{"formula": "Na₂ZnGeO₄", "sg": "Pc, no. 7", "observed": "volume 13.26 Å³/atom (diffraction)", "xc": "r2SCAN", "volume [Å³/atom]": 13.2}
{"formula": "Zr2Mn5Sn3", "sg": "I4/mmm", "xc": "r2SCAN", "volume [Å³/atom]": 18.9}